Simulation summary

C7H3OClF2 (space group P-1)
functional: HSE06
calculated band gap: 3.83 eV

disilver selenide (Ag2Se) (space group I4/m, no. 87)
functional: DD-r²SCANH with spin-orbit coupling
calculated band gap: 2.63 eV
measured: Ag2Se (P212121): band gap = 0.2 eV (polycrystal)